Crystal & Symmetry & Theory & Remark & Result & measured \\
\hline
cubic CoGa (110)/orthorhombic AlGaN2 (100) [wurtzite (11-20)] Schottky contact & - & r²SCAN+rVV10 with HSE06 band edges & this method failed a lab check: a barrier's change between two metals on one substrate & ΦBn 2.15 eV; ΦBp 2.23 eV & - \\
cubic perovskite thallium manganese fluoride & - & r²SCAN+U & - & highest spin moment in any atom-centred sphere 4.26 Bohr magnetons & ordered moment 4.9 μB (for Mn, neutron powder diffraction) \\
NaPb2IO6 & P21/c & r2SCAN & - & shear modulus 27.6 GPa; Young's modulus E 72.5 GPa; ν 0.31; crystallographic density Dx 7.77 g/cm^3; bulk modulus (K) 63.6 GPa; AU 0.35 & - \\
FePdAl2 & P4/mmm & HSE06 & - & elastic constant C13 112.0 GPa; elastic constant C33 323.2 GPa; elastic constant C44 110.9 GPa; Hill-averaged Poisson ratio 0.257; longitudinal wave speed cL in a polycrystal 6.790 km/s; vt (polycrystal) 3.883 km/s & - \\
Zn6Hf2Sc & #191 & r2SCAN & - & bare intraband plasma frequency ħω_p 4.37 eV; smallest principal value of unscreened ħω_p 3.90 eV; energy of the lowest plasmon mode 15.32 eV; localized surface plasmon resonance quality factor −ε1/ε2 at 633 nm 0.23; solar absorptance of an opaque sample 45 %; luminous transmittance of a 10 nm thick film 37 % & - \\
ScBiSe & #129 & r²SCAN+rVV10 & - & shear modulus 35.1 GPa; Young's modulus E 87.0 GPa; ν 0.24; crystallographic density Dx 7.31 g/cm^3; bulk modulus (K) 54.6 GPa; AU 0.80 & - \\
InAlPdBa & #160 & HSE06 & - & cell volume per atom 27.4 Å³/atom & - \\
Ca2ZrNbN4 & P2/m & r2SCAN & - & electronic DOS at the Fermi energy 0.22 per eV per atom & - \\